* ScHfIrZn (space group F-43m): DFT-r2SCAN formation energy per atom -0.7 eV per atom
* Ag3PuI2F6 (space group C2/m): r2SCAN+U magnetic moment per atom 0.2 μ_B/atom
* 2H-SnS2 (space group P-3m1), +0.8% biaxial strain in the (10-10) plane: r2SCANh calculated band gap Eg 2.5 eV [expt.: unstrained SnS2 (P-3m1): band gap = 2.14 eV (300 K, optical absorption)]
* TlFe₂SnO₆ (space group P1, No. 1): r2SCAN+U nearest-neighbour Fe–O distance 1.98 Å, nearest-neighbour Sn–O distance 2.04 Å, nearest-neighbour Tl–O distance 2.16 Å
* Ba₃NpTi₂O₉ (space group P3̄m1, No. 164): DFT-HSE06 calculated minimum direct band gap 2.49 eV
* Cu₂ScGaO₄ (space group P3̄m1, No. 164), v_O, Wyckoff position 2d (1/3, 2/3, 0.42): DFT-HSE06 (remark: further charges may be stable) charge-state transition level (2+/+) referenced to the VBM 0.36 eV, charge-state transition level (2+/+) under the CBM 2.17 eV, charge-state transition level (+/0) referenced to the VBM 0.76 eV, charge-state transition level (+/0) under the CBM 1.76 eV
* NbMo (space group Pm3̄m, No. 221): DFT-PBEsol cell volume per atom 16 Å³/atom
* VIn3O4Cl4 (space group Fmm2): HSE06+D3(BJ) lowest zone-center optical phonon frequency (negative if imaginary) 80.79 cm-1